Computed values

LaCo2B2 (I4/mmm) by DFT (PBEsol) → wavenumber of the lowest-lying optical phonon at the Brillouin zone centre (negative if imaginary) 126.3 1/cm, phonon resistivity ρ$_{ph}$ perpendicular to c at T = 300 K 25.08 μΩ·cm, phonon resistivity ρ$_{ph}$ parallel to c at T = 300 K 15.73 μΩ·cm, λ 0.326, electronic mean free path at T = 300 K 7.254 nm [observed: resistivity 70 μΩ cm (polycrystal, 300 K, DC four-probe)]
rock-salt ScAs (#225), (001) plane strained biaxially by +2.4% by DFT (PBEsol) → wavenumber of the lowest-lying optical phonon at the Brillouin zone centre (negative if imaginary) 214.0 1/cm, phonon resistivity ρ$_{ph}$ perpendicular to c at T = 300 K 18.21 μΩ·cm, phonon resistivity ρ$_{ph}$ parallel to c at T = 300 K 14.99 μΩ·cm, λ 0.125, electronic mean free path at T = 300 K 24.95 nm [observed: unstrained ScAs (Fm-3m): resistivity 219 μΩ cm (powder, 300 K, four-lead)]
trigonal MoZr$_{2}$C$_{2}$N (#156) by r2SCAN meta-GGA → wavenumber of the lowest-lying optical phonon at the Brillouin zone centre (negative if imaginary) 113.7 1/cm
hexagonal Be (#194) by PBE+D3 → wavenumber of the lowest-lying optical phonon at the Brillouin zone centre (negative if imaginary) 479.5 1/cm